Calculated properties

At the DFT-r2SCAN level, ZnTiTeO6 (space group P-31c) shows a maximum polar LO phonon wavenumber of 742 cm^-1. At the DFT-r2SCAN level, cubic YScIn<sub>2</sub> (space group Fm-3m) shows a nearest-neighbour Sc–In distance of 3.16 angstrom and a nearest-neighbour Y–In distance of 3.16 angstrom. At the DFT-r2SCAN level, orthorhombic CaMnN<sub>3</sub> (space group Cmcm) shows a free-carrier plasma frequency of 2.30 eV, a root-mean-square Fermi velocity of 2.94 ×10⁵ m/s, a ρλ of 28.8 ×10⁻¹⁶ Ω m², a ħω_p,min of 0.96 eV, a maximum Drude plasma frequency of 3.26 eV and an electrical resistivity times electron mean free path (ρ·λ) for transport along the best axis of 14.5 ×10⁻¹⁶ Ω m². At the r²SCAN+rVV10 level, monolayer ZrS2 on Bi(0001) shows an unrelaxed work of separation W<sub>sep</sub> of 0.341 J/m², an interlayer distance of 3.084 angstrom, a work function Φ of the contact of 4.038 eV and a shift of the vacuum level caused by the 2D overlayer of 1.212 eV. At the r²SCAN+rVV10 level, monoclinic CsRb<sub>3</sub>Ag<sub>2</sub>As<sub>2</sub> (space group Pm) shows a nearest-neighbour Ag–As distance of 2.53 angstrom, a nearest-neighbour Rb–As distance of 3.52 angstrom, a nearest-neighbour Rb–Rb distance of 3.60 angstrom and a nearest-neighbour Cs–Rb distance of 3.62 angstrom. According to DFT-r2SCAN, trigonal TaSiAs (space group P3<sub>1</sub>12) (remark: doubtful: the average over energy may be far from the value at the Fermi level itself, and can even change the other way) has a DOS within ~0.2 eV of E<sub>F</sub> of 0.415 states/eV per atom. At the DFT-PBEsol level, cubic VRuAgZn (space group F-43m) shows a ΔE<sub>f</sub> of 0.14 eV atom⁻¹. According to vdW-DF3-opt1, hexagonal TaRh<sub>3</sub> (space group P6<sub>3</sub>/mmc) has an atomic volume of 14.4 Å³ per atom. In the lab, TaRh3 (Pm-3m) shows a volume of 14.38 Å³/atom (diffraction). At the DFT-r2SCAN level, orthorhombic CaLaMg<sub>4</sub>Ir<sub>2</sub> (space group Amm2) shows an unscreened Drude plasma frequency ħω_p of 3.44 eV, a smallest principal Drude plasma energy ħω_p of 2.62 eV, a lowest bulk plasmon energy of 10.55 eV, a LSPR quality factor −ε′/ε″ (λ = 633 nm) of 0.15, an α<sub>s</sub> (opaque sample) of 42 % and a luminous transmittance of a 10 nm thick film of 31 %. At the r²SCAN+U level, triclinic La<sub>4</sub>V<sub>5</sub>Si<sub>4</sub>O<sub>22</sub> (space group P-1) shows an elastic tensor component C<sub>45</sub> of 0.8 GPa, an elastic tensor component C<sub>46</sub> of -3.1 GPa and an elastic tensor component C<sub>56</sub> of 3.1 GPa. According to r²SCAN + spin-orbit coupling, holes in Cs2PdF6 (space group Fm-3m) (remark: The holes are so heavy that they may hop rather than move in bands, which the calculation assumes) has a peak relaxation-time-normalized power factor at 300 K of 1.3 ×10¹⁰ W/(m K² s), a peak relaxation-time-normalized power factor at 600 K of 2.6 ×10¹⁰ W/(m K² s) and a peak relaxation-time-normalized power factor at 900 K of 3.3 ×10¹⁰ W/(m K² s). According to r²SCAN+rVV10, hexagonal Mg<sub>2</sub>WSe<sub>5</sub> (space group P-6m2) has an atomic volume of 21.4 Å³ per atom. At the DFT-r2SCAN level, rhombohedral Cu<sub>3</sub>(PO<sub>4</sub>)F<sub>3</sub> (space group R3) shows an elastic tensor component C<sub>11</sub> of 61.6 GPa, an elastic tensor component C<sub>12</sub> of 25.9 GPa, an elastic tensor component C<sub>13</sub> of 31.5 GPa, an elastic tensor component C<sub>33</sub> of 109 GPa, an elastic tensor component C<sub>44</sub> of 15.2 GPa and an elastic tensor component C<sub>14</sub> of 9.8 GPa. At the DFT-HSE06 level, K2TcBr6 (space group Fm-3m) shows a theoretical energy band gap of 2.50 eV. At the DFT-HSE06 level, rhombohedral Ba<sub>3</sub>YIrO<sub>6</sub> (space group R-3c) shows a theoretical energy band gap of 3.43 eV. At the r²SCAN+rVV10 level, PtSe<sub>2</sub> monolayer supported on Ru(11-20) (remark: the sheet didn't stay whole) shows an unrelaxed work of separation W<sub>sep</sub> of 4.382 J/m², an interlayer distance of 1.541 angstrom, a work function Φ of the contact of 4.453 eV and a shift of the vacuum level caused by the 2D overlayer of 0.697 eV. At the DFT-r2SCAN level, monoclinic Y<sub>3</sub>Ga<sub>2</sub>Si<sub>2</sub> (space group C2/m) shows a spectral position of the reflectivity minimum of 750 nm and a reflectance at the dip of 41 %. At the DFT-r2SCAN level, monoclinic Y<sub>6</sub>Ge<sub>2</sub>AsS<sub>3</sub> (space group C2/m) shows a K<sub>0</sub> of 80 GPa. According to r²SCAN + spin-orbit coupling, orthorhombic VMn<sub>2</sub>Co<sub>3</sub> (space group Cmmm) has a spin magnetization μ₀M of 1.62 T. At the DFT-r2SCAN level, monoclinic Y<sub>2</sub>GaSn (space group P2<sub>1</sub>/m) shows a g(E<sub>F</sub>) of 0.65 per eV per atom. At the DFT-r2SCAN level, the (10-11) surface of Ba3Ti3O6(BO3)2 (space group P31m) shows a surface energy of 1.07 J/m². According to r²SCAN + spin-orbit coupling, rhombohedral AlIrF<sub>6</sub> (space group R-3) has a split-off energy Δ<sub>so</sub> of 0.76 eV, a VB spin splitting of 0.00 meV, a valence-band spin-splitting constant of 0.00 eV Å, a conduction-band spin splitting of 0.00 meV and a spin-splitting strength α in the conduction band of 0.00 eV Å. At the DFT-r2SCAN level, orthorhombic La<sub>2</sub>PtSi<sub>3</sub> (space group Fmmm) shows a rigidity modulus of 65.2 GPa, a Young's modulus (Y) of 161 GPa, a Poisson coefficient of 0.24, a calculated density of 7.00 g cm⁻³, a bulk modulus of 99.0 GPa and an elastic anisotropy (universal index) of 0.17. At the r²SCAN with spin-orbit coupling, self-consistent level, tetragonal FeGa (space group P4/mmm) shows a MCA constant K from self-consistent r2SCAN calculations of -2.82 MJ/m³ and a self-consistent r2SCAN magnetic anisotropy energy per magnetic atom of -0.454 meV.